First-principles data

CoPtBe$_2$ (Fm$\bar{3}$m); DFT (PBEsol); electron-phonon resistivity at 300 K 3.0 uOhm cm
Nb$_2$AlC MAX phase (P6$_3$/mmc); DFT (PBEsol); electron-phonon resistivity at 300 K 16.3 uOhm cm [expt.: resistivity = 29 μΩ cm (300 K)]
Pd (Fm$\bar{3}$m), +0.75% biaxial strain in the (001) plane; r2SCAN meta-GGA; electron-phonon resistivity at 300 K 9.8 uOhm cm [expt.: unstrained Pd (Fm-3m): resistivity = 10.73 μΩ cm (polycrystal, 298 K)]
Y$_2$C (R$\bar{3}$m), at 6 GPa; r2SCAN meta-GGA; electron-phonon resistivity at 300 K 56.7 uOhm cm [expt.: Y2C (R-3m) at ambient pressure: resistivity = 446 μΩ cm (293 K)]
TiVB4 (P6/mmm); r2SCAN meta-GGA; electron-phonon resistivity at 300 K 8.0 uOhm cm
Ti2AlC MAX phase (P63/mmc), +1.5% biaxial strain in the (0001) plane, other dimensions held; DFT (PBEsol); electron-phonon resistivity at 300 K 12.1 uOhm cm [expt.: unstrained Ti2AlC (P63/mmc): resistivity = 22.7 μΩ cm (ceramic)]
V (Im$\bar{3}$m), at 16 GPa; DFT (PBEsol) (remark: doubtful); electron-phonon resistivity at 300 K 18.8 uOhm cm [expt.: V (Im-3m) at ambient pressure: resistivity = 20.1 μΩ cm (298 K)]
NaHf3P4 (R-3m); DFT (PBEsol); electron-phonon resistivity at 300 K 75.2 uOhm cm
Nb3Os (Fm-3m); DFT (PBEsol); electron-phonon resistivity at 300 K 6.5 uOhm cm
hcp Mg (P63/mmc), +0.5% biaxial strain in the (0001) plane; r2SCAN meta-GGA; electron-phonon resistivity at 300 K 4.2 uOhm cm [expt.: unstrained Mg (HCP, P63/mmc): resistivity = 4.5 μΩ cm (298 K)]
perovskite-type LuRh$_3$B; r2SCAN meta-GGA; electron-phonon resistivity at 300 K 24.2 uOhm cm
LiPdH (P4/mmm); r2SCAN meta-GGA; electron-phonon resistivity at 300 K 10.6 uOhm cm
B2 RhGa; r2SCAN meta-GGA; electron-phonon resistivity at 300 K 12.8 uOhm cm
hexagonal close-packed Lu; r2SCAN meta-GGA; electron-phonon resistivity at 300 K 51.2 uOhm cm [expt.: resistivity = 58.2 μΩ cm (polycrystal, 295 K, handbook value)]
antifluorite Ir$_2$P; DFT (PBEsol); electron-phonon resistivity at 300 K 4.1 uOhm cm
B2 MgAg (Pm$\bar{3}$m), +4.5% biaxial strain in the (001) plane, other dimensions held; DFT (PBEsol); electron-phonon resistivity at 300 K 5.3 uOhm cm [expt.: unstrained MgAg (Pm-3m): resistivity = 4.873 μΩ cm]
WGeTi (I4mm); DFT (PBEsol); electron-phonon resistivity at 300 K 41.7 uOhm cm
RuB2-type OsB$_2$, +2.4% biaxial strain in the (010) plane; DFT (PBEsol); electron-phonon resistivity at 300 K 27.2 uOhm cm [expt.: unstrained OsB2 (orthorhombic, Pmmn): resistivity = 36 μΩ cm (ceramic, 300 K, four-probe ac resistivity)]
body-centered cubic Mo; DFT (PBEsol) (remark: doubtful); electron-phonon resistivity at 300 K 5.3 uOhm cm [expt.: resistivity = 5 μΩ cm]
CaF2-type CoSi$_2$, -0.75% uniaxial strain along [001]; r2SCAN meta-GGA; electron-phonon resistivity at 300 K 8.9 uOhm cm [expt.: unstrained CoSi2 (Fm-3m): resistivity = 24 μΩ cm]
B1 HfN; DFT (PBEsol); electron-phonon resistivity at 300 K 11.2 uOhm cm [expt.: resistivity = 33 μΩ cm (rock-salt, bulk, approximate)]
GaHf$_2$GeTe$_2$ (P$\bar{4}$m2); r2SCAN meta-GGA; electron-phonon resistivity at 300 K 21.1 uOhm cm
TiNbCN (I4$_1$md); r2SCAN meta-GGA; electron-phonon resistivity at 300 K 24.0 uOhm cm
NiCuAl$_2$ (P4/mmm); r2SCAN meta-GGA; electron-phonon resistivity at 300 K 5.7 uOhm cm
Ti$_2$ScN (P6$_3$/mmc); DFT (PBEsol); electron-phonon resistivity at 300 K 74.3 uOhm cm
ScCuBeP$_2$ (P3m1); DFT (PBEsol); electron-phonon resistivity at 300 K 49.8 uOhm cm
CuAl (Pmmn); DFT (PBEsol); electron-phonon resistivity at 300 K 6.0 uOhm cm [expt.: CuAl (C2/m): resistivity = 8.7 μΩ cm (295 K)]
L12 InPt$_3$ (Pm$\bar{3}$m); DFT (PBEsol); electron-phonon resistivity at 300 K 20.0 uOhm cm
L12 ScAl$_3$ (Pm$\bar{3}$m); r2SCAN meta-GGA; electron-phonon resistivity at 300 K 6.2 uOhm cm
Zr2Ni (I4/mcm), +2.4% uniaxial strain along [100]; DFT (PBEsol); electron-phonon resistivity at 300 K 75.1 uOhm cm
AlB2-type NbB2 (P6/mmm), at 2 GPa; r2SCAN meta-GGA; electron-phonon resistivity at 300 K 9.4 uOhm cm [expt.: NbB2 (P6/mmm) at ambient pressure: resistivity = 12 μΩ cm (295 K, handbook value)]
Ti$_2$CGe MAX phase; DFT (PBEsol); electron-phonon resistivity at 300 K 16.1 uOhm cm [expt.: resistivity = 30 μΩ cm (211 MAX phase, 300 K)]